We ran HSE06 hybrid DFT on Ba2ZrTiO6 (Pmm2) and found that its calculated Eg (direct) is 4.230 eV.

When HfZrBSi (P4/mmm) is calculated with MACE-MPA-0 (machine-learned potential), the single-crystal elastic constant C44 is 37.59 GPa, the isotropic Poisson ratio (VRH) is 0.279, the polycrystalline P-wave velocity is 5.629 km/s, the aggregate shear-wave velocity VS is 3.116 km/s and the elastic-constant Debye temperature TD is 403.0 K.

When TlLuSe2 (R-3m) is calculated with r2SCAN+rVV10 (remark: without LO-TO splitting), the highest phonon wavenumber at q = 0 (without LO–TO splitting) is 172 cm-1.

We ran DFT (PBEsol) on the (110) FePtNi2 surface (Imma) (8.5 Å thin film) and found that its average distance from each atom to its closest neighbor is 2.484 Å, its separation of the film's two opposite outermost atomic planes is 6.430 Å and its shortest interatomic distance is 2.424 Å.

When a sheet of WS2 (two layers, turned 180°, S over a hollow) is calculated with PET-OMAD-S+D3(BJ) (machine-learned potential), the bilayer binding energy is 0.887 J m⁻².

When TiP (P63/mmc) is calculated with HSE06 hybrid DFT, the calculated bandgap is 0.00 eV.

When Ga2PN (P-4m2) is calculated with DFT-LDA, the mixing energy relative to GaP and GaN in the F-43m structure is 233.5 meV per atom.

When Pb2CdTe3 (P-3m1) is calculated with PET-OMAD-S (machine-learned potential), the cell volume per atom is 31.1 Å³ per atom.

We ran r2SCAN+rVV10 on KBr2 (I4/mmm) and found that its density is 3.17 g/cc, its energy relative to competing phases is 72 meV per atom, its E_coh is 2.57 eV atom⁻¹ and its N(EF) is 0.15 per eV per atom.

We ran HSE06@PBE on InTaO4 (P-4m2) and found that its calculated Eg (direct) is 5.029 eV.

When 6H-Ba3ZnSb2O9 is calculated with r2SCANh, the calculated Eg^dir is 4.10 eV, the calculated band gap in the presence of spin-orbit coupling is 4.10 eV, the density is 6.70 g/cc and the energy relative to competing phases is -35 meV per atom.

We ran the RPA on the volume (on PBEsol's orbitals) on spinel ZnAl2S4 and found that its RPA equilibrium volume is 17.96 Å³ per atom. In experiments on it, the volume is 17.88 Å³/atom (diffraction).

When BaThBr6 (Pmma) is calculated with r2SCAN+rVV10, the magnetic moment per atom is 0.00 Bohr magnetons per atom.

We ran r2SCAN+rVV10 on CsPd4Bi5 (P-6m2) and found that its density is 9.94 g/cc, its energy relative to competing phases is 36 meV per atom, its E_coh is 3.45 eV atom⁻¹ and its N(EF) is 0.38 per eV per atom.

We ran r2SCAN+U on NiMnF4 (C2/m) (remark: the magnetic order is undecided) and found that its magnetic moment per atom is 0.50 Bohr magnetons per atom.

We ran r2SCAN meta-GGA on PbBOF3 (P21) and found that its high-frequency dielectric constant ε∞ is 3.12, its minimum optical phonon frequency at q = 0 is 30 cm-1, its highest phonon frequency at Γ with the non-analytical term correction is 1255 cm-1 and its mean infrared-active phonon frequency is 38 cm-1.

We ran r2SCAN meta-GGA on AlAs and found that its ΔEf is -0.64 eV atom⁻¹. Measurements on it find a formation enthalpy of -120 kJ/mol.

When Rb2CaSnO4 (P2/m) is calculated with r2SCAN meta-GGA, the ΔEf is -2.07 eV atom⁻¹.

We ran r2SCAN meta-GGA on CaTaB4 (P6/mmm) and found that its ρ(300 K) for 8 nm × 8 nm wire from r2SCAN is 27.5 μΩ cm.

When antifluorite K2S is calculated with DFT (PBEsol), the isotropic Poisson ratio (VRH) is 0.286, the polycrystalline P-wave velocity is 4.258 km/s, the aggregate shear-wave velocity VS is 2.332 km/s and the elastic-constant Debye temperature TD is 241.3 K.

When KBBr4 (Ama2) is calculated with DFT (PBE), the density is 2.96 g/cc, the energy relative to competing phases is -15 meV per atom and the E_coh is 3.06 eV atom⁻¹.

When ordered Sn0.25Si0.75 (P3m1) (+1% equibiaxial strain in (0001)) is calculated with LAK, the cell volume per atom is 24.6 Å³ per atom.

We ran r2SCAN meta-GGA on SrRh2P2 (I4/mmm) and found that its ΔEf is -1.05 eV atom⁻¹.

When AlB2N3 (I-4m2) (+0.8% equibiaxial strain in (001)) is calculated with PBEsol on HSE06 bands + spin-orbit coupling, the directionally averaged electron mobility at 300 K is 544.8 cm²/(V s), the average electron mobility in the strained plane at 300 K is 561.5 cm²/(V s), the mobility of electrons along the normal to the strained plane at T = 300 K is 511.4 cm²/(V s), the direction-averaged hole drift mobility at 300 K is 75.54 cm²/(V s), the hole mobility at 300 K averaged over directions in the strained plane is 80.16 cm²/(V s) and the component of the hole mobility tensor normal to the strained plane at 300 K is 66.29 cm²/(V s).

We ran DFT (PBEsol) on InP and found that its cell volume per atom is 25.3 Å³ per atom. Measurements on InP (F-43m) find a volume of 25.41 Å³/atom (diffraction).

When omega-Zr (P6/mmm) is calculated with AM05, the cell volume per atom is 22.3 Å³ per atom. Measurements on Zr (Im-3m) find a volume of 23.72 Å³/atom (diffraction).

We ran DFT (PBEsol) on an Y dopant on a Lu site (YLu) in cubic LuH2 (site fraction 1/8) and found that its substitution energy E_sub is -0.08 eV.

When sulvanite-type Cu3TaS4 is calculated with r2SCAN meta-GGA, the ΔEf is -0.72 eV atom⁻¹.

When (AsClF2)(AsCl2F) (P1) is calculated with r2SCAN+rVV10, the energy relative to competing phases is 45 meV per atom.

When Y2Ni7 (R-3m) is calculated with r2SCAN meta-GGA, the density is 7.86 g/cc, the energy relative to competing phases is -2 meV per atom, the E_coh is 4.87 eV atom⁻¹ and the N(EF) is 0.76 per eV per atom.

We ran DFT (PBE) on KInS2 (R-3m) and found that its cell volume per atom is 24.8 Å³ per atom. As measured, KInS2 (C2/c) has a volume of 27.91 Å³/atom (diffraction).

We ran DD-r2SCANH with spin-orbit coupling on CsHgCl3 (P4/mbm) and found that its DD-r²SCANH direct–fundamental gap difference Eg,dir − Eg is 0.89 eV.